In experiments on W (Im-3m), the bulk modulus is 308 GPa (bcc, earlier compression experiment). GGA-PBEsol gives cubic tungsten [Im3̄m] a bulk modulus of 325 GPa.
r2SCAN+rVV10 gives rhombohedral AgLuS₂ [R3̄m] a density of 7.08 g/cm³, an energy above competing phases of 22 meV/atom and a cohesive energy of 4.97 eV/atom.
In the lab, LiCoO2 (layered rhombohedral, R-3m) shows a density of 5.05 g/cm³. r2SCAN+U predicts that rhombohedral lithium cobalt oxide [R3m] (spin-restricted) has a density of 4.83 g/cm³.
r²SCAN gives monoclinic NaGe₂N₃ [Cm] a net moment of 0.00 μB per atom.
r2SCAN+rVV10 gives trigonal WPo₃O₉ [P3̄] a volume of 13.5 Å³ per atom.
GGA-PBE gives orthorhombic Au₇Ag [Pmmm] (under uniaxial strain of -0.75% in the [001] direction) a density of states at the Fermi level of 0.281 states/eV per atom.
r²SCAN predicts that triclinic NbP₃O₁₀ [P1] has a volume of 15.8 Å³ per atom.
DFT-LDA gives a freestanding sheet of rhombohedral TlGaTeS [R3m] (2-layer-thick film) (remark: doubtful: it includes the strain energy of another functional's geometry) a cleavage energy of 0.24 J/m².
Experiment gives Li2SnSe3 (Cc) a volume of 25.08 Å³/atom (173 K, diffraction). optB86b-vdW predicts that monoclinic Li₂SnSe₃ [Cc] has a volume of 25.6 Å³ per atom.
When MgTiO3 (R-3) is measured, the highest zone-centre phonon is 714 cm⁻¹ (powder, 293 K, Raman spectroscopy). GGA-PBEsol gives ilmenite-type magnesium titanate (remark: without LO-TO splitting) a top optical phonon of 702 cm⁻¹.
r²SCAN predicts that TiNiCo2Si2 [P21/c] (2 + 2 superlattice) has a density of states within about 0.4 eV of the Fermi level of 0.681 states/eV per atom.
r²SCAN gives ReIrSi3 [Pcca] a volume of 14.3 Å³ per atom.